Simulation summary

Task: estimate the r2SCAN+rVV10 result for amorphous hafnium barium lanthanum oxide (Ba/(Hf+Ba+La) = 0.34, La/(Hf+Ba+La) = 0.26) (remark: a learned potential made the glass).
Answer: average Z*(Ba) 2.74 e, average Z*(Hf) 4.48 e, average Z*(La) 4.05 e and average Z*(O) -2.47 e

Task: estimate the r2SCAN result for Rb2PdH6 [Fm-3m].
Answer: lowest zone-centre optic mode frequency (negative when imaginary) 76.46 cm-1, average ε∞ 2.658, directionally averaged long-wavelength refractive index 1.630 and linear birefringence (e-ray index minus o-ray index) 0.000

Task: estimate the HSE06 result for Pb3Hg2Sn3S8 [Cm].
Answer: calculated min. direct gap 0.640 eV

Task: estimate the r2SCAN+rVV10 result for MgIn15Bi4 [P4/mmm].
Answer: ε2 at 3 eV excluding the intraband (Drude) term 9.5 and ε2 at 5 eV excluding the intraband (Drude) term 2.1

Q: What does r2SCAN give for ZrVCr [Imma]?
A: The density of states at the Fermi level is 1.21 per eV per atom.

Task: estimate the r2SCAN+U result for BaMo2F8 [Immm].
Answer: absolute value of the nuclear quadrupole coupling constant of molybdenum 2.18 MHz and highest NQR transition frequency for Mo 0.653 MHz

Q: What does r2SCAN+U+rVV10 give for NiSO3·6H2O [R3]?
A: The pressure derivative of the band gap is 171 meV/GPa, the calculated dE_g/d ln V is -6.07 eV, the calculated direct-gap volume deformation potential aV is -6.06 eV, the logarithmic volume derivative of the magnetic moment is -0.01 and the incompressibility K is 35.5 GPa.

Task: estimate the MACE-MPA-0 (machine-learned potential) result for In4NPSb2 [R3m] (under biaxial strain of -1.5% in the (0001) plane).
Answer: energy difference ΔE with respect to the unstrained lattice 3.158 meV per atom and average of the two in-plane principal stresses (tension taken as positive) -1.189 GPa

Task: estimate the r2SCAN result for LaNb2Ge2 [I4/mmm].
Answer: density of states at the Fermi level 0.32 per eV per atom

Q: What does r2SCAN+U give for PbFeGe3O7(OH)2·H2O [P21/m]?
A: The average second-order on-site IFC of Pb atoms is 81 N/m, the average second-order on-site IFC of Fe atoms is 170 N/m, the average second-order on-site IFC of Ge atoms is 524 N/m, the average second-order on-site IFC of O atoms is 315 N/m and the average second-order on-site IFC of H atoms is 257 N/m.

Q: What does r2SCAN give for Ti3VMn2C [Fd-3m]?
A: The density is 5.52 g/cc, the energy above the lowest-energy combination of other phases is 20 meV per atom, the atomization energy per atom is 5.09 eV/atom and the total DOS at the Fermi energy is 0.70 per eV per atom.

Q: What does r2SCAN give for CaFeCoB2 [I-4m2]?
A: The Drude plasma energy ħΩ_p is 1.56 eV, the square root of the mean-square Fermi velocity is 1.63 ×10⁵ m/s, the resistivity–mean free path product (ρλ) is 35.6 ×10⁻¹⁶ Ω m², the minimum plasma frequency is 0.87 eV, the ωp,max is 1.80 eV and the resistivity × MFP along the best axis is 26.7 ×10⁻¹⁶ Ω m².

Task: estimate the r2SCAN result for La2Pd2SnP [P-6m2].
Answer: mean Bader charge on lanthanum atoms 1.64 e, mean Bader charge on palladium atoms -0.83 e, mean Bader charge on tin atoms -0.50 e and mean Bader charge on phosphorus atoms -1.13 e

Task: estimate the r2SCAN shifted to the HSE06 gap result for Rb3K2UO6 [C2/m].
Answer: long-wavelength refractive index 2.06, electronic part of the relative permittivity (εel) 4.23 and RI at 589 nm 2.02

Q: What does r2SCAN give for Ba2GaGeN [P21/m]?
A: The V/N is 27.0 A^3/atom.
In experiments on it, the volume is 26.90 Å³/atom (diffraction).

Q: What does r2SCAN give for a-LaSiON (20.8 at.% La, 19.2 at.% Si, 40.8 at.% O and 19.2 at.% N) (remark: a learned potential made the glass)?
A: The formation energy is -2.717 eV/atom.